DFT results

According to r2SCAN+U, CsFeCr2O8 (space group P-3) has a calculated least direct gap of 2.34 eV. According to r2SCAN, villiaumite (NaF) has a net moment of 0.0 μB per atom. At the PBEsol level, WNb$_3$ (space group P4/mmm, #123) shows an elastic constant C13 of 159.5 GPa, an elastic constant C33 of 309.3 GPa, an elastic constant C44 of 32.82 GPa, a Drude plasma energy (mean over directions) of 8.305 eV, a Drude plasma energy (in the basal plane) of 8.326 eV and a Drude plasma energy (along c) of 8.263 eV. At the PET-OMat-S (machine-learned potential) level, neutral $\mathrm{Li_{i}}$ in LiSnCl$_3$ (space group R3c, #161) (30-atom simulation cell, with respect to the elemental phases) shows a defect formation energy of -0.7 eV. According to r2SCAN, KPdF3 (space group Pm-3m) has an energy of formation of -2.1 eV per atom. According to PBEsol, ordered In$_{0.25}$Sc$_{0.5}$Al$_{0.25}$N (space group P$\bar{4}$m2, #115) (+1.5% (001) biaxial strain) has a static permittivity of 12. According to LAK, ordered Cd$_{0.5}$Hg$_{0.5}$Te (space group P3m1, #156) has an energy of formation of -0.3 eV per atom. According to LDA, W3MoS2Se6 (space group P3m1) (+1.6% biaxial strain in the (0001) plane) (remark: doubtful: the gap is so narrow that the bands may be inverted) has a hole mass (harmonic mean over directions) of 0.948 m_e. At the r2SCAN+rVV10 level, NbI$_2$Br$_2$ (space group Cm, #8) shows an energy of formation of -0.8 eV per atom. At the r2SCAN+rVV10 level, Li4NbO2F3 (space group P63/mmc) shows a net moment of 0.0 μB per atom. According to PBE+D3(BJ), an isolated sheet of GaS (space group R$\bar{3}$m, #166) (N = 3 layers) has a cleavage energy of 0.3 J/m². At the PBEsol level, CoIrB$_2$ (space group P$\bar{6}$m2, #187) shows a resistivity at 300 K of a square wire 8 nm wide of 16.3 μΩ cm. According to r2SCAN, Cs$_2$Te$_5$ (space group Cmcm, #63) has a density of 4.92 g/cm³, an energy above competing phases of -15 meV/atom and a cohesive energy of 2.50 eV/atom. At the PBEsol+DMFT at 600 K with a fixed double counting, paramagnetic level, MnAgZn (space group Pnma, #62) (double counting: fixed, kelvin: 600) shows a paramagnet's gap by DMFT of 0.0 eV, a paramagnet's largest lasting local moment along one axis by DMFT of 3.6 μB and a largest instantaneous local moment along one axis by DMFT of 3.72 μB. According to r2SCAN+rVV10, Mg$_2$BiI (space group R$\bar{3}$m, #166) has a density of 5.16 g/cm³, an energy above competing phases of 49 meV/atom and a cohesive energy of 2.51 eV/atom. According to r2SCAN+rVV10, B$_2$TeSe$_4$ (space group I4/m, #87) has a volume of 21 Å³ per atom. According to PET-OMAD-S (machine-learned potential), NaGe2 (space group P-3m1) has a shear modulus (Hill average) of 15.44 GPa, a Young's modulus (Hill average) of 39.82 GPa, an elastic constant C11 of 85.68 GPa, an elastic constant C12 of 32.51 GPa, an elastic constant C13 of 16.27 GPa and an elastic constant C33 of 29.29 GPa. At the r2SCAN level, TlMoO$_3$(IO$_3$) (space group Pna2$_1$, #33) shows a calculated least direct gap of 2.85 eV. At the SevenNet-0 (machine-learned potential) level, ordered W$_{0.6}$Mo$_{0.4}$ (space group I4/mmm, #139) shows a volume of 16 Å³ per atom. According to Slack's formula on r2SCAN+rVV10's elastic constants, NbS$_2$Cl$_2$ (space group Cmce, #64) has a lattice thermal conductivity at 300 K by Slack's formula of 0.4 W/(m K). According to PBE, Cs$_2$PtP$_2$ (space group Cmcm, #63) has an energy above competing phases of 258 meV/atom, a cohesive energy of 3.09 eV/atom and a states at Fermi level of 0.88 per eV per atom. At the r2SCAN+rVV10 level, K$_2$NaCuCl$_6$ (space group P2$_1$/c, #14) shows a calculated least direct gap of 0.87 eV. According to PBE, Cs2TeF6 (space group P-3m1) has a density of 4.29 g/cm³, an energy above competing phases of -8 meV/atom and a cohesive energy of 3.68 eV/atom. At the PBEsol level, $\mathrm{Cd_{Ga}}$ in In$_2$GaP$_2$As (space group Imm2, #44) (sublattice concentration 1/5) shows a calculated widest gap near the Fermi level of 0.416 eV and a calculated gap between filled and empty levels of 0.000 eV. According to r2SCAN+U+rVV10, MgFe2Br6 (space group Pnnm) has a largest atomic moment of 3.64 μB, a magnetisation of 0.00 T and a lead of parallel spins over the best other order of -16 meV per magnetic atom. At the WC level, Sr2AsBr (space group R-3m) shows a lowest optical phonon at the zone centre (negative if imaginary) of 69.87 cm⁻¹. At the r2SCAN level, wurtzite ZnSe shows an energy relative to the zinc blende structure of 4.17 meV/atom. According to revPBE, L12 PtCu$_3$ has a density of states within about 0.4 eV of the Fermi level of 0.410 states/eV per atom. According to PBEsol, WNb$_2$ (space group P$\bar{3}$m1, #164) (constrained to the WMo$_2$ lattice) has a resistivity times mean free path, ρλ (in the basal plane) of 5.556 10⁻¹⁶ Ω m² and a resistivity times mean free path, ρλ (along c) of 5.478 10⁻¹⁶ Ω m². At the r2SCAN level, MnNbN (space group P4/nmm, #129) shows a largest atomic moment of 2.85 μB, a magnetisation of 0.00 T, a size of the spin polarisation at Fermi level of 0.0 % and a lead of parallel spins over the best other order of -138 meV per magnetic atom. According to r2SCAN, LuBi(BO$_3$)$_2$ (space group Pmn2$_1$, #31) has a calculated least direct gap of 4.22 eV. When Cu (Fm-3m) at ambient pressure is measured, the volume is 11.60 Å³/atom (diffraction). At the EAM (force field) level, Cu (space group Fm-3m) (at 16 GPa) shows a volume of 11 Å³ per atom.